* Th2Mo2C3 [C2/m]: DFT-r2SCAN formation energy -0.3 eV/atom
* trigonal SnP<sub>2</sub>O<sub>6</sub>Cl<sub>2</sub> [P-3, #147]: r2SCAN+rVV10 net magnetic moment 0.0 μB/atom
* tetragonal LaOBiS<sub>2</sub>, two-dimensional (2D) nanosheet, 1-layer: r2SCAN+D3(BJ) (remark: doubtful: it includes the strain energy of another functional's geometry) cleavage energy 0.6 J/m2
* monoclinic Sc<sub>2</sub>LiSbO<sub>6</sub> [P2<sub>1</sub>/c, #14]: DFT-r2SCAN net magnetic moment 0.0 μB/atom
* cubic CdMg<sub>2</sub>Sr [Fm-3m, #225], wavelength: 633, thickness: 10: DFT-PBEsol chroma C* 4, share of sunlight that a flat surface absorbs 35 %, transmittance of daylight through a film 10 nm thick 22 %, width of the hyperbolic range of photon energy 0.00 eV, contrast of the reflectance between polarisations at 633 nm 0 points
* orthorhombic CdPt<sub>2</sub>Eu<sub>2</sub> [Immm, #71]: DFT-r2SCAN volume 24 Å³/atom
* C2H2N3Cl [Cmc21]: DFT-HSE06 calculated least direct gap 5.57 eV
* tetragonal InCo<sub>2</sub>Np<sub>2</sub> [P4/mbm, #127]: DFT-r2SCAN net magnetic moment 1.2 μB/atom
* gahnite (zinc aluminate): DFT-HSE06 net magnetic moment 0.0 μB/atom
* KHg2-type Al<sub>2</sub>Sr, pH: 7: a Pourbaix diagram (r2SCAN, with tabulated energies of ions and oxides) driving force to decompose in water at pH 7 and 0 V 4.53 eV per atom, share of its atoms other than O and H that dissolve or leave as gas at pH 7 and 0 V 33 %
* monoclinic rubidium copper trichloride [C2/c, #15]: DFT-HSE06 calculated band gap 2.7 eV
* CdI2-type magnesium bromide [P-3m1, #164], two-dimensional (2D) nanosheet, 4-layer slab: PBE+D3 cleavage energy 0.3 J/m2